Computed values

Task: estimate the DFT-PBEsol result for AgCuSn<sub>2</sub> (space group P-3m1, #164) (remark: without LO-TO splitting).
Answer: highest zone-center phonon 203 cm⁻¹

Q: What does DFT-HSE06 give for defect chalcopyrite CdIn<sub>2</sub>Te<sub>4</sub>?
A: The calculated band gap is 1.67 eV.
In the lab, CdIn2Te4 (I-4) shows a band gap of 1.15 eV (293 K, indirect, unpolarized, optical absorption).

Task: estimate the DFT-PBE result for Li<sub>2</sub>AgSn (space group F-43m, #216).
Answer: volume 17.9 Å³ per atom
In the lab, it shows a volume of 17.58 Å³/atom (diffraction).

Task: estimate the DFT-PBEsol result for fluorite-type SrF<sub>2</sub> ((001) biaxial strain, ε<sub>∥</sub> = -2.4%, ε<sub>⊥</sub> = 0) (remark: without LO-TO splitting).
Answer: highest zone-center phonon 314 cm⁻¹
Experimentally, unstrained SrF2 (fluorite, Fm-3m) has a highest zone-centre phonon of 383 cm⁻¹ (300 K).

Task: estimate the rev-vdW-DF2 result for Cs2GaSbBr6 (space group Fm-3m).
Answer: density 4.22 g/cm³ and energy above competing phases 53 meV/atom

Q: What does DFT-HSE06 give for AgAu<sub>3</sub>O<sub>6</sub> (space group P1, #1)?
A: The calculated band gap is 1.87 eV.

Task: estimate the DFT-r2SCAN result for wurtzite ZnS (+2.25% equibiaxial strain in (0001)).
Answer: volume 20.2 Å³ per atom
Experiment gives unstrained ZnS (P63mc) a volume of 19.81 Å³/atom (diffraction).

Task: estimate the r2SCAN+rVV10 result for La3Pd4 (space group R-3).
Answer: density 8.66 g/cm³, energy above competing phases 6 meV/atom, cohesive energy 5.19 eV/atom and states at Fermi level 0.59 per eV per atom

Task: estimate the PET-OMat-S (machine-learned potential) result for Zn substituting for Mg in MgAl4 (space group P-1) (1 in 7).
Answer: substitution energy -0.05 eV

Task: estimate the LDA+SOC result for WVC<sub>2</sub> (space group P-3m1, #164).
Answer: volume 9.7 Å³ per atom

Q: What does DFT-r2SCAN give for LaRhS<sub>3</sub> (space group Cmcm, #63) (temperature: 300)?
A: The ratio of the best direction's lattice thermal conductivity to the worst's at 300 K by the Boltzmann equation in r2SCAN is 2.01, the share of the lattice thermal conductivity that is tunnelling between modes at 300 K by the Boltzmann equation in r2SCAN is 1 % and the share of the heat-carrying phonons' scattering that is by four-phonon collisions at 300 K by the Boltzmann equation in r2SCAN is 5 %.

Q: What does DFT-r2SCAN give for Rb<sub>2</sub>Ba(O<sub>2</sub>)<sub>2</sub> (space group I-42d, #122)?
A: The density is 4.11 g/cm³, the energy above competing phases is 9 meV/atom and the cohesive energy is 3.66 eV/atom.

Task: estimate the DFT-PBEsol result for Cs<sub>2</sub>U<sub>2</sub>O<sub>7</sub> (space group C2/m, #12).
Answer: volume 19.5 Å³ per atom

Task: estimate the an optimally tuned hybrid (PBE-based, with a spin-orbit correction) result for KZnP (space group P6<sub>3</sub>/mmc, #194).
Answer: calculated excess of the least direct gap over the band gap, by the optimally tuned hybrid 0.00 eV

Task: estimate the DFT-r2SCAN result for Lu (space group P63/mmc) (at 4 GPa).
Answer: lowest optical phonon at the zone centre (negative if imaginary) 73.25 cm⁻¹, resistivity from phonons at 300 K (in the basal plane) 66.42 μΩ cm, resistivity from phonons at 300 K (along c) 28.73 μΩ cm, electron-phonon coupling constant λ 0.721 and electrons' mean free path at 300 K 2.292 nm
In experiments on Lu (P63/mmc) at ambient pressure, the resistivity is 76.6 μΩ cm (in the basal plane, 295 K, handbook value), the resistivity is 34.7 μΩ cm (along c, 295 K, handbook value) and the electron–phonon coupling constant is 0.31.

Q: What does r2SCAN+U give for CaMn<sub>2</sub>O<sub>4</sub> (space group Fddd, #70)?
A: The largest atomic moment is 3.30 μB, the magnetisation is 0.00 T and the lead of parallel spins over the best other order is -52.4 meV per magnetic atom.
As measured, CaMn2O4 (orthorhombic, Pbcm) has an ordered moment of 3.6 μB (for Mn, 4.2 K).

Q: What does r2SCAN+rVV10 give for Tl<sub>3</sub>BrCl<sub>2</sub> (space group P-3m1, #164)?
A: The formation energy is -1.12 eV per atom.

Task: estimate the GFN1-xTB (tight binding) result for ZrTi3S8 (space group P-4m2) (remark: doubtful: it relaxed to a cell whose proportions differ from the given one's by over 8%).
Answer: lowest optical phonon at the zone centre (negative if imaginary) -93.62 cm⁻¹

Task: estimate the r2SCAN+rVV10 result for Cs2TeI4 (space group P4/mmm).
Answer: volume 51.0 Å³ per atom

Task: estimate the r2SCAN+rVV10 result for HgTl<sub>3</sub>Bi (space group R3m, #160).
Answer: formation energy 0.00 eV per atom

Q: What does DFT-PBEsol give for PbSb<sub>2</sub>O<sub>6</sub> (space group P-31m, #162) ((0001) biaxial strain, ε<sub>∥</sub> = +2%, ε<sub>⊥</sub> = 0)?
A: The electron effective mass is 0.41 electron masses.

Task: estimate the r2SCAN with independent particles and HSE06's gap result for kesterite Cu<sub>2</sub>ZnSnS<sub>4</sub>.
Answer: absorption coefficient at 1550 nm 0.00 per μm

Task: estimate the DFT-HSE06 result for Rb<sub>5</sub>Hf<sub>2</sub>Cl<sub>13</sub> (space group C2/m, #12).
Answer: calculated least direct gap 4.43 eV

Q: What does DFT-PBEsol give for CsCl-type TaW (superlattice with a 1 + 1 repeat)?
A: The volume is 16.5 Å³ per atom.

Task: estimate the rev-vdW-DF2 result for LiOH·H<sub>2</sub>O (space group Pma2, #28).
Answer: formation energy -1.30 eV per atom
Experimentally, LiOH(H2O) (C2/m) has a formation enthalpy of -188.77 kcal/mol (single crystal, 298 K).

Q: What does DFT-r2SCAN give for SrAu<sub>2</sub>O<sub>4</sub> (space group I4<sub>1</sub>/a, #88)?
A: The electronic permittivity by r2SCAN is 5.84.

Q: What does WC give for FeAl (space group Pm-3m, #221)?
A: The magnetic moment is 0.35 μB per atom.

Q: What does DFT-r2SCAN give for RhInSn (space group F-43m, #216)?
A: The density is 8.86 g/cm³, the cohesive energy is 4.11 eV/atom and the states at Fermi level is 0.47 per eV per atom.

Q: What does DFT-r2SCAN give for La<sub>3</sub>TiAs<sub>5</sub> (space group P6<sub>3</sub>/mcm, #193)?
A: The density is 6.62 g/cm³, the energy above competing phases is 23 meV/atom, the cohesive energy is 4.87 eV/atom and the states at Fermi level is 0.23 per eV per atom.

Task: estimate the DFT-HSE06 result for AuBrCl<sub>2</sub> (space group C2/c, #15).
Answer: calculated least direct gap 1.93 eV

Task: estimate the a thermal average over PBEsol's bands (fitted to HSE06's, with spin-orbit coupling) result for B3 BeSe (carriers: holes).
Answer: holes' conductivity mass on HSE06's bands 0.567 mₑ

Q: What does DFT-PBEsol give for L10 PdAu?
A: The bulk modulus is 190 GPa.